Mg<sub>2</sub>Zr<sub>2</sub>Ag (I4/mmm, No. 139)
functional: r²SCAN
remark: without LO-TO splitting
highest zone-center phonon: 226 cm⁻¹

MnZrSe<sub>3</sub> (P2<sub>1</sub>/m, No. 11)
functional: r²SCAN
mean spins with what they induce (Mn): 4.92 μB

Co<sub>2</sub>Hf<sub>2</sub>NbN<sub>5</sub> (P1, No. 1)
functional: r²SCAN
volume: 10.9 Å³ per atom

MgCdTe2 (Amm2)
functional: r2SCAN and r2SCAN+rVV10
remark: signs depend on the cell's orientation
electrons' part of the Pockels coefficient (r42): 2.33 pm/V
electrons' part of the Pockels coefficient (r51): -2.17 pm/V
electrons' part of the Pockels coefficient (r23): 2.18 pm/V
electrons' part of the Pockels coefficient (r13): -1.93 pm/V
electrons' part of the Pockels coefficient (r33): 0.28 pm/V

Ce<sub>2</sub>Ni<sub>2</sub>Al<sub>3</sub>Si<sub>5</sub> (Cm, No. 8)
functional: LDA
remark: doubtful: the average over energy may be far from the value at the Fermi level itself, and can even change the other way
density of states within about 0.4 eV of the Fermi level: 1.013 states/eV per atom

KCdPuCl6 (P-31c)
functional: r2SCAN+rVV10
energy above hull: 53 meV/atom
cohesive energy: 3.61 eV/atom
density: 3.70 g/cm³
formation energy with spin-orbit coupling: -2.063 eV/atom

Fe<sub>3</sub>Ni<sub>3</sub>Sb<sub>4</sub> (P-1, No. 2)
functional: r2SCAN+rVV10
density: 8.85 g/cm³
energy above competing phases: 172 meV/atom
cohesive energy: 4.07 eV/atom
states at Fermi level: 0.52 per eV per atom

KAlSiO4 (P31c)
functional: r²SCAN
gap slope with pressure: 52.8 meV/GPa
calculated gap slope with log volume: -3.30 eV
calculated least direct gap slope with log volume: -3.30 eV
hydrostatic bulk modulus: 62.5 GPa
experiment: bulk modulus = 59.7 GPa (by x-ray diffraction under pressure, on a single crystal)

Hf4PdHg (P4/mmm)
functional: GGA-PBEsol
elastic constant C33: 149.3 GPa
elastic constant C44: 78.79 GPa
Poisson's ratio (Hill average): 0.336
longitudinal speed of sound in a polycrystal: 3.760 km/s
transverse speed of sound in a polycrystal: 1.867 km/s
elastic Debye temperature: 230.1 K

KCuTe (P6<sub>3</sub>/mmc, No. 194)
functional: r2SCAN+rVV10
bulk over shear modulus: 1.54
longitudinal sound speed: 3.78 km/s
transverse sound speed: 2.23 km/s
mean sound speed: 2.47 km/s
Debye temperature: 242 K
minimum lattice thermal conductivity: 0.50 W/(m K)

PtGe3O8 (Cmmm), temperature: 300
functional: Boltzmann equation in PET-MAD, on a structure that the potential relaxed and DFT didn't
mean lattice thermal conductivity at 300 K by the Boltzmann equation in a learned potential: 32.96 W/(m K)
lattice thermal conductivity in its best direction at 300 K by the Boltzmann equation in a learned potential: 44.67 W/(m K)
lattice thermal conductivity in its worst direction at 300 K by the Boltzmann equation in a learned potential: 26.22 W/(m K)
ratio of the best direction's lattice thermal conductivity to the worst's at 300 K by the Boltzmann equation in a learned potential: 1.70
mean lattice thermal conductivity with one isotope of each element at 300 K by the Boltzmann equation in a learned potential: 34.01 W/(m K)
mean width of the phonons, as a share of their frequency, at 300 K by the Boltzmann equation in a learned potential: 0.83 %

CaGa<sub>2</sub>H<sub>2</sub> (P-3m1, No. 164)
functional: HSE
calculated band gap: 0.00 eV

Bi2O2(SeO4) (Ccce)
functional: r²SCAN
mean Bader basin volume (Bi): 17.6 Å³
mean Bader basin volume (Se): 7.6 Å³
mean Bader basin volume (O): 13.7 Å³

C12H10Br3N3O2 (P-1)
functional: r2SCAN+rVV10
energy above hull: 262 meV/atom
cohesive energy: 4.86 eV/atom
density: 2.28 g/cm³

Ba<sub>2</sub>CePuO<sub>6</sub> (P2<sub>1</sub>/c, No. 14)
functional: r²SCAN
magnetisation: 0.27 T

TiCdMg<sub>2</sub> (P4/mmm, No. 123)
functional: PBEsol+DMFT
largest lasting moment of a d shell in the paramagnet: 1.194 μB
largest instantaneous moment of a d shell: 2.134 μB
mass enhancement of the quasiparticles: 2.062

WMoRh (I4mm, No. 107)
functional: r²SCAN
mean Bader charge (W): 0.31 e
mean Bader charge (Mo): 0.40 e
mean Bader charge (Rh): -0.71 e

ZnMnScS<sub>4</sub> (Imma, No. 74), at T = 600 K
functional: r²SCAN
frequency below which heat is carried in 100 nm grains (50%): 61 cm-1
frequency below which heat is carried in 100 nm grains (90%): 159 cm-1

Ag<sub>2</sub>CuSb (P4/mmm, No. 123)
functional: r²SCAN
mean Bader basin volume (Ag): 17.4 Å³
mean Bader basin volume (Cu): 13.9 Å³
mean Bader basin volume (Sb): 22.3 Å³

Sr<sub>3</sub>Al<sub>4</sub> (Cmcm, No. 63)
functional: r²SCAN
resistivity times mean free path along worst axis: 102 ×10⁻¹⁶ Ω m²

Pb2O(SO4) (C2/m)
functional: r²SCAN
strongest infrared line: 1091 cm-1
strongest infrared line's intensity: 1541 km/mol
total infrared intensity: 6453 km/mol
highest polar longitudinal frequency: 1167 cm-1

α-quartz silicon dioxide (P3<sub>2</sub>21, No. 154), self-trapped hole
functional: r²SCAN
trapping energy: 0.68 eV
level above valence band: 2.05 eV
distortion energy: 1.37 eV
hopping barrier: 0.08 eV

HfVSi (P4/nmm, No. 129)
functional: r²SCAN
plasma energy (a): 4.3 eV
plasma energy (c): 2.8 eV

ScGaO<sub>3</sub> (P6<sub>3</sub>cm, No. 185), (21-30)-oriented surface, top layer Ga<sub>0.5</sub>O (out of ScGaO<sub>3</sub>), then a half layer of O, ScGa<sub>0.5</sub>O (out of ScGaO), a half layer of O and ScGaO<sub>3</sub> and, on the other side, top layer a half layer of O, then 0.5 Ga (out of ScGaO), a half layer of O, ScGa<sub>0.5</sub>O<sub>2</sub> (out of ScGaO<sub>3</sub>) and ScGaO<sub>3</sub>
functional: r²SCAN
mean surface energy: 1.25 J/m²
filled surface states above valence top: 0.20 eV
mean tensile surface stress averaged over directions: 1.6 N/m

In<sub>5</sub>NP<sub>3</sub>As (Imm2, No. 44)
functional: r²SCAN
lowest optical phonon at the zone centre (negative if imaginary): 46.75 cm⁻¹
mean lattice thermal conductivity at 300 K: 17.30 W/(m K)
mean lattice thermal conductivity at 300 K with a single isotope of each element: 17.33 W/(m K)

ScSiO (R-3m, No. 166), constrained to the YSiO lattice
functional: MS1
calculated band gap: 0.54 eV

manganese aluminium boride MAB phase, ε<sub>biax</sub> = +2.4% in the (100) plane, all other strains zero
functional: LDA
density of states within about 0.2 eV of the Fermi level: 0.567 states/eV per atom
spin polarisation near the Fermi level: 41.72 %
largest spin moment on one atom: 0.565 μB
experiment: unstrained Mn2AlB2 (Cmmm): ordered moment = 0.71 μB (for Mn, 1.6 K, neutron powder diffraction)

LaRhF6 (R-3)
functional: r²SCAN
elastic constant (C15): -10.8 GPa

Sc3O4Br (Pmmn)
functional: r²SCAN
bulk modulus: 48 GPa

ordered K<sub>0.5</sub>Na<sub>2.5</sub>P (Immm, No. 71)
functional: HSE
calculated band gap: 0.49 eV

HfPd (P4/nmm)
functional: RPA@r2SCAN
formation energy: -0.64 eV per atom
experiment: HfPd (Cmcm): formation enthalpy = -134.8 kJ/mol (high-temperature mixing calorimetry at 1400 K)

ZrRu2Sn (Fm-3m)
functional: r²SCAN
Poisson's ratio (Hill average): 0.269
longitudinal speed of sound in a polycrystal: 5.943 km/s
transverse speed of sound in a polycrystal: 3.343 km/s
elastic Debye temperature: 433.3 K